Laboratory data

formula, source, conventional cell volume [Å³]
"SiO2 (α-cristobalite, P41212, Z = 4)", lab-measured, 169.3
"PdO (tetragonal, P42/mmc, Z = 2)", lab-measured, 49.22
"K3B6ClO10 (R3m, hexagonal axes, 60 atoms per cell, 296 K, diffraction)", lab-measured, 779.2
"YbTe (Fm-3m, Z = 4, diffraction)", lab-measured, 258.5
"Y3Fe5O12 (garnet, Ia-3d, Z = 8, 298 K)", lab-measured, 1897
"ZrNi2 (Fd-3m, Z = 8, diffraction)", lab-measured, 330.7
"Cs2SnI6 (Fm-3m, Z = 4)", lab-measured, 1589
"Y3ReO8 (P21/c, 48 atoms per cell, diffraction)", lab-measured, 580.1
"Nb3Ge (A15, Pm-3n, Z = 2, CVD, unirradiated, order parameter 0.86)", lab-measured, 136
"Cd2SnO4 (cubic spinel, Fd-3m, 56 atoms per cell)", lab-measured, 780.2
"LaP (rock-salt, Fm-3m, Z = 4)", lab-measured, 217.1
"U5Ge3 (P63/mcm, 16 atoms per cell, diffraction)", lab-measured, 368.9
"SiO2 (P3121, 9 atoms per cell, diffraction)", lab-measured, 113.1
"TbNi2Si2 (I4/mmm, Z = 2, polycrystal, neutron powder diffraction)", lab-measured, 149
"Zr6CoSb2 (P-62m, Z = 1, polycrystal, powder XRD)", lab-measured, 190.4
"Mg3P2 (cubic, anti-Mn2O3 type, Ia-3, Z = 16)", lab-measured, 1741